Calculated properties

At the DFT-LDA level, NaKSe [F-43m, no. 216] shows a mean linear thermal expansion coefficient at 300 K of 26.85 10⁻⁶/K, a mean Grüneisen parameter at 300 K of 1.421, a heat capacity at constant pressure at 300 K of 74.97 J/(mol K) and an entropy at 298.15 K of 122.10 J/(mol K).

At the PET-OMAD-S (machine-learned potential) level, zinc-blende gallium antimonide (GaSb) shows a mean linear thermal expansion coefficient at 300 K of 6.822 10⁻⁶/K, a mean Grüneisen parameter at 300 K of 0.707, a heat capacity at constant pressure at 300 K of 47.88 J/(mol K) and an entropy at 298.15 K of 78.46 J/(mol K). Experimentally, it has a linear thermal expansion coefficient of 6.1 10⁻⁶/K (cubic, single crystal, 300 K), a Grüneisen parameter of 0.75 (high-temperature value, thermal expansion), a heat capacity of 48.6 J/(mol K) (zincblende, single crystal, 298 K) and a standard entropy of 76.1 J/(mol K) (298 K).

According to PET-OMAD-S (machine-learned potential), FeSi (iron monosilicide) [Pm-3m, no. 221] has a mean linear thermal expansion coefficient at 300 K of 10.03 10⁻⁶/K, a mean Grüneisen parameter at 300 K of 2.100, a heat capacity at constant pressure at 300 K of 43.04 J/(mol K) and an entropy at 298.15 K of 39.54 J/(mol K). Experiment gives FeSi (P213) a linear thermal expansion coefficient of 12.7 10⁻⁶/K (293 to 1343 K), a heat capacity of 49.2 J/(mol K) (298 K) and a standard entropy of 46.02 J/(mol K).

According to r2SCAN meta-GGA, rock-salt titanium carbide (TiC) [Fm-3m, no. 225] has a mean linear thermal expansion coefficient at 300 K of 5.724 10⁻⁶/K, a mean Grüneisen parameter at 300 K of 1.616, a heat capacity at constant pressure at 300 K of 34.36 J/(mol K) and an entropy at 298.15 K of 24.34 J/(mol K). In the lab, TiC (Fm-3m) shows a linear thermal expansion coefficient of 7.74 10⁻⁶/K (NaCl type, ceramic, 293 to 1273 K), a heat capacity of 33.79 J/(mol K) (298 K) and a standard entropy of 24.23 J/(mol K) (298 K).

According to DFT (PBEsol), GaN (gallium nitride) [Cmc2_1, no. 36] has a mean linear thermal expansion coefficient at 300 K of 3.734 10⁻⁶/K, a mean Grüneisen parameter at 300 K of 0.813, a heat capacity at constant pressure at 300 K of 35.64 J/(mol K) and an entropy at 298.15 K of 33.00 J/(mol K). Experiment gives GaN (P63mc) a heat capacity of 35.4 J/(mol K) (single crystal, 298 K, DSC) and a standard entropy of 36.4 J/(mol K) (at 298 K, by low-temperature heat-capacity calorimetry). Experiment gives GaN (hexagonal, P63mc) a linear thermal expansion coefficient of 5.59 10⁻⁶/K (used for in-plane mismatch).

At the r2SCAN meta-GGA level, rock-salt SnP [Fm-3m] shows a mean linear thermal expansion coefficient at 300 K of 16.15 10⁻⁶/K, a mean Grüneisen parameter at 300 K of 2.135, a heat capacity at constant pressure at 300 K of 49.46 J/(mol K) and an entropy at 298.15 K of 70.86 J/(mol K).

According to r2SCAN meta-GGA, ordered CuGaSe0.5S1.5 [C2, no. 5] has a mean linear thermal expansion coefficient at 300 K of 8.820 10⁻⁶/K, a mean Grüneisen parameter at 300 K of 1.099, a heat capacity at constant pressure at 300 K of 91.64 J/(mol K) and an entropy at 298.15 K of 124.28 J/(mol K).

At the PET-OMAD-S (machine-learned potential) level, ordered Ge0.5Si0.5O2 [C222_1, no. 20] shows a mean linear thermal expansion coefficient at 300 K of 14.53 10⁻⁶/K, a mean Grüneisen parameter at 300 K of 0.381, a heat capacity at constant pressure at 300 K of 49.71 J/(mol K) and an entropy at 298.15 K of 53.28 J/(mol K).

At the DFT (PBEsol) level, chalcopyrite copper gallium telluride (CuGaTe2) shows a mean linear thermal expansion coefficient at 300 K of 8.274 10⁻⁶/K, a mean Grüneisen parameter at 300 K of 0.934, a heat capacity at constant pressure at 300 K of 96.52 J/(mol K) and an entropy at 298.15 K of 161.08 J/(mol K). Measurements on it find a linear thermal expansion coefficient of 6.9 10⁻⁶/K (chalcopyrite, 300 K).

At the DFT (PBEsol) level, LiKS [P4/nmm, no. 129] shows a mean linear thermal expansion coefficient at 300 K of 26.48 10⁻⁶/K, a mean Grüneisen parameter at 300 K of 1.357, a heat capacity at constant pressure at 300 K of 69.90 J/(mol K) and an entropy at 298.15 K of 86.73 J/(mol K).

According to DFT (PBEsol), rock-salt TlCl [Fm-3m] has a mean linear thermal expansion coefficient at 300 K of 35.57 10⁻⁶/K, a mean Grüneisen parameter at 300 K of 1.947, a heat capacity at constant pressure at 300 K of 52.34 J/(mol K) and an entropy at 298.15 K of 111.84 J/(mol K). In the lab, TlCl (CsCl type, Pm-3m) shows a Grüneisen parameter of 2.421 (298 K). In the lab, TlCl (Pm-3m) shows a linear thermal expansion coefficient of 54.57 10⁻⁶/K (99.999% purity), a heat capacity of 50.9 J/(mol K) (298 K) and a standard entropy of 111.3 J/(mol K) (298 K).

At the PET-OMAD-S (machine-learned potential) level, GaBP2 [Cm, no. 8] shows a mean linear thermal expansion coefficient at 300 K of 3.769 10⁻⁶/K, a mean Grüneisen parameter at 300 K of 0.619, a heat capacity at constant pressure at 300 K of 76.60 J/(mol K) and an entropy at 298.15 K of 75.32 J/(mol K).

At the DFT (PBEsol) level, B2 CuPd shows a mean linear thermal expansion coefficient at 300 K of 11.96 10⁻⁶/K, a mean Grüneisen parameter at 300 K of 2.176, a heat capacity at constant pressure at 300 K of 49.30 J/(mol K) and an entropy at 298.15 K of 68.94 J/(mol K).

According to PET-OMAD-S (machine-learned potential), CrB-type strontium monosilicide (SrSi) has a mean linear thermal expansion coefficient at 300 K of 16.63 10⁻⁶/K, a mean Grüneisen parameter at 300 K of 1.461, a heat capacity at constant pressure at 300 K of 47.90 J/(mol K) and an entropy at 298.15 K of 68.10 J/(mol K).

At the PET-OMAD-S (machine-learned potential) level, Li6H5F [C2/m] (remark: doubtful) shows a mean linear thermal expansion coefficient at 300 K of 27.07 10⁻⁶/K, a mean Grüneisen parameter at 300 K of 1.177, a heat capacity at constant pressure at 300 K of 181.9 J/(mol K) and an entropy at 298.15 K of 128.3 J/(mol K).

According to DFT (PBEsol), ScLuB2O6 [R-3, no. 148] has a mean linear thermal expansion coefficient at 300 K of 3.566 10⁻⁶/K, a mean Grüneisen parameter at 300 K of 0.660, a heat capacity at constant pressure at 300 K of 162.3 J/(mol K) and an entropy at 298.15 K of 159.6 J/(mol K).

According to PET-OMAD-S (machine-learned potential), Ru3OsSe8 [R-3, no. 148] has a mean linear thermal expansion coefficient at 300 K of 8.078 10⁻⁶/K, a mean Grüneisen parameter at 300 K of 1.629, a heat capacity at constant pressure at 300 K of 278.9 J/(mol K) and an entropy at 298.15 K of 333.0 J/(mol K).

At the DFT (PBEsol) level, rock-salt indium phosphide (InP) [Fm-3m, no. 225] shows a mean linear thermal expansion coefficient at 300 K of 17.75 10⁻⁶/K, a mean Grüneisen parameter at 300 K of 2.275, a heat capacity at constant pressure at 300 K of 50.14 J/(mol K) and an entropy at 298.15 K of 74.18 J/(mol K). Experimentally, InP (F-43m) has a linear thermal expansion coefficient of 4.5 10⁻⁶/K (300 K), a Grüneisen parameter of 0.6 (high-temperature value, thermal expansion) and a standard entropy of 59.8 J/(mol K) (298.15 K, evaluated compilation). Experimentally, InP (zincblende, F-43m) has a heat capacity of 44.6 J/(mol K) (300 K).